First-principles data

With BEEF-vdW, we obtain for C3 N6 Y2 (C2/m, monoclinic) a theoretical width of the largest electronic gap close to EF of 2.556 eV and a theoretical energy gap between occupied and unoccupied states of 2.556 eV.
With HSE06, we obtain for an Au-on-Pt substitution (Au(Pt)) in H5 Pt1 Rb3 (P4/mbm, tetragonal) (substitution level 1/4) a theoretical width of the largest electronic gap close to EF of 2.798 eV, a theoretical energy gap between occupied and unoccupied states of 0.702 eV, a total magnetic moment per cell of 1 μ_B and a max. atomic spin moment ms of 0.026 μ_B.
Calculations on ordered In0.6Al0.4P0.8Sb0.2 (Cm, monoclinic) with HSE06 yield a theoretical width of the largest electronic gap close to EF of 1.076 eV and a theoretical energy gap between occupied and unoccupied states of 1.076 eV.
Calculations on rock-salt magnesium monoxide with r2SCAN+rVV10 yield a theoretical width of the largest electronic gap close to EF of 5.704 eV and a theoretical energy gap between occupied and unoccupied states of 5.704 eV. Experimentally, MgO (Fm-3m) has a band gap of 7.8 eV.
With HSE06+D3(BJ), we obtain for an O-on-F substitution (O(F)) (site 3 of 3) in B2 F8 V1 (C2/m, monoclinic) (12.5% O-doped) (remark: doubtful) a theoretical width of the largest electronic gap close to EF of 3.799 eV.
With M05, we obtain for an O-on-F substitution (O(F)) (site 1 of 3) in Ca1 Cu1 F5 (C2/c, monoclinic) (10% O-doped) (remark: not the ground state; doubtful: the moment doesn't fit the electron count, so bands are partly filled on this k-mesh) a theoretical width of the largest electronic gap close to EF of 5.134 eV, a theoretical energy gap between occupied and unoccupied states of 0.000 eV, a total magnetic moment per cell of 4 μ_B and a max. atomic spin moment ms of 1.093 μ_B.
With HSE06, we obtain for a neutral O monovacancy (V(O)) (3-fold site) in O12 Re1 Sc6 (R-3, rhombohedral) (38-site supercell) a theoretical width of the largest electronic gap close to EF of 1.829 eV, a theoretical energy gap between occupied and unoccupied states of 1.793 eV, a total magnetic moment per cell of 4 μ_B and a max. atomic spin moment ms of 1.098 μ_B.
With r2SCAN, we obtain for Ag2 Hg1 Se2 (C2/m, monoclinic) a theoretical width of the largest electronic gap close to EF of 0.927 eV and a theoretical energy gap between occupied and unoccupied states of 0.927 eV.
Calculations on a S-on-O substitution (S(O)) (site 1 of 8) in ordered Hf0.5Ti0.5GeO4 (Pm, monoclinic) (6.25% S-doped) with HISS+SOC yield a theoretical width of the largest electronic gap close to EF of 3.188 eV and a theoretical energy gap between occupied and unoccupied states of 3.188 eV.
Calculations on a neutral S interstitial in NbS2F2 (P-1) (30-atom cell) with PBEsol0 yield a theoretical width of the largest electronic gap close to EF of 3.121 eV and a theoretical energy gap between occupied and unoccupied states of 3.121 eV.
With HSE06, we obtain for In4Al3P4As3 (Cm) a theoretical width of the largest electronic gap close to EF of 1.586 eV and a theoretical energy gap between occupied and unoccupied states of 1.586 eV.
With r2SCAN, we obtain for a neutral Sn monovacancy (V(Sn)) (6-fold site) in Ag1 Cl6 Sn2 Tl1 (P1, triclinic) (30-site supercell) a theoretical width of the largest electronic gap close to EF of 1.654 eV and a theoretical energy gap between occupied and unoccupied states of 1.654 eV.
With HSE06, we obtain for Ag2 Cs2 Hf1 Se4 (C222, orthorhombic) a theoretical width of the largest electronic gap close to EF of 2.736 eV and a theoretical energy gap between occupied and unoccupied states of 2.736 eV.
Calculations on a Rh-on-vanadium substitution (Rh(V)) in B-divanadium pentoxide (25% Rh-doped) with HSE06 yield a theoretical width of the largest electronic gap close to EF of 1.421 eV and a theoretical energy gap between occupied and unoccupied states of 0.721 eV. Measurements on undoped V2O5 (Pmmn) find a band gap of 2.1 eV.
With r2SCAN+D3(BJ), we obtain for O substituting for F (site 2 of 6) in a sheet of ZnBi2F12 (2.78% O) (remark: doubtful: the result may have an error that comes from the set-up or the analysis) a theoretical width of the largest electronic gap close to EF of 2.035 eV.
Calculations on Na substituting for K in rock-salt KBr (Fm-3m) (1 in 16) with HSE12 yield a theoretical width of the largest electronic gap close to EF of 5.892 eV and a theoretical energy gap between occupied and unoccupied states of 5.892 eV. When undoped KBr (Fm-3m) is measured, the band gap is 7.4 eV.
Calculations on an Al-on-Ga substitution (Al(Ga)) (site 3 of 4) in ordered GaP0.5As0.5 (P1, triclinic) (+2% equibiaxial strain in (010) ∥ cubic {110}, replacing 1 in every 16) with HSE06 yield a theoretical width of the largest electronic gap close to EF of 1.702 eV and a theoretical energy gap between occupied and unoccupied states of 1.702 eV. In the lab, undoped GaP0.5As0.5 (alloy, F-43m) shows a band gap of 2.0 eV (300 K).
With HSE06, we obtain for a neutral Cs monovacancy (V(Cs)) (next to 2 H) in Cs4 H1 I1 Te1 (I4mm, tetragonal) (35-site supercell) (remark: doubtful: the k-mesh, or the interpolation on it, may be too coarse) a theoretical width of the largest electronic gap close to EF of 2.667 eV.
With HSE06, we obtain for RbCl2F (P4/mmm) a theoretical width of the largest electronic gap close to EF of 4.160 eV and a theoretical energy gap between occupied and unoccupied states of 4.160 eV.
Calculations on an Al-on-In substitution (Al(In)) in Ge1 In1 Te1 (R-3m, rhombohedral) (substitution level 1/8) with HSE06+D3(BJ) yield a theoretical width of the largest electronic gap close to EF of 0.347 eV and a theoretical energy gap between occupied and unoccupied states of 0.347 eV.
Calculations on a Zn-on-Cd substitution (Zn(Cd)) (site 4 of 4) in Cd2 Hg1 S3 (Cm, monoclinic) (substitution level 1/12) with r2SCAN yield a theoretical width of the largest electronic gap close to EF of 0.997 eV and a theoretical energy gap between occupied and unoccupied states of 0.997 eV.
With r2SCAN+SOC, we obtain for a Ga-on-Ge substitution (Ga(Ge)) (site 4 of 6) in ordered Ge0.75Si0.25 (P21/m, monoclinic) (substitution level 1/24) a theoretical width of the largest electronic gap close to EF of 0.250 eV and a theoretical energy gap between occupied and unoccupied states of 0.000 eV.
Calculations on hexagonal cadmium(II) telluride with PBEsol yield a theoretical width of the largest electronic gap close to EF of 0.688 eV and a theoretical energy gap between occupied and unoccupied states of 0.688 eV. Experimentally, CdTe (P63mc) has a band gap of 1.47 eV (film, UV-Vis absorption).
Calculations on pyrite-type SiN2 with WC yield a theoretical width of the largest electronic gap close to EF of 5.118 eV and a theoretical energy gap between occupied and unoccupied states of 5.118 eV.